At the optB86b-vdW level, hexagonal V4AuAlC2 (P-6m2) shows a cell volume per atom of 12.1 Å^3/atom.
At the r2SCAN level, cubic MgRh2Sb (Fm-3m) shows a cell volume per atom of 15.7 Å^3/atom.
At the MS1 level, rock-salt InAs (Fm-3m) (at 4 GPa) shows a cell volume per atom of 21.8 Å^3/atom. Measurements on InAs (F-43m) at ambient pressure find a volume of 27.79 Å³/atom (diffraction).
According to r2SCAN, orthorhombic V4PtB4 (Immm) has a cell volume per atom of 9.7 Å^3/atom.
At the r2SCAN level, a random mixed crystal of GdAl0.375Sc0.625O3 (Pnma) shows a cell volume per atom of 11.7 Å^3/atom.
At the r2SCAN level, monoclinic Fr2Tl2I3Br (Pm) shows a cell volume per atom of 50.3 Å^3/atom.
According to r²SCAN+rVV10, RbAmSe2 (R-3m) has a cell volume per atom of 31.7 Å^3/atom.
At the r²SCAN+rVV10 level, cubic LiAl5O8 (F-43m) shows a cell volume per atom of 8.8 Å^3/atom.
At the r2SCAN level, rhombohedral Na3Cr3USe8 (R-3m) shows a cell volume per atom of 22.9 Å^3/atom.
According to r2SCAN, rhombohedral CdGaPSe (R3m) has a cell volume per atom of 24.0 Å^3/atom.
At the GAM level, RuGa2 (I4/mmm) shows a cell volume per atom of 14.2 Å^3/atom.
At the WC level, monoclinic Sr6Bi3I2Br (C2/m) shows a cell volume per atom of 38.4 Å^3/atom.
According to r²SCAN+SOC, trigonal Hf6CN2 (P-31m) (under biaxial strain of -0.5% in the (10-10) plane) has a cell volume per atom of 15.6 Å^3/atom.
According to r2SCAN, orthorhombic Sc2Ni2Si (Immm) (under biaxial strain of -0.75% in the (001) plane) has a cell volume per atom of 15.2 Å^3/atom.
At the r²SCAN+rVV10 level, CuScGeTe3 (Cmcm) shows a cell volume per atom of 26.1 Å^3/atom.
At the r2SCAN level, cubic Sm3YRh4 (Im-3m) shows a cell volume per atom of 20.9 Å^3/atom.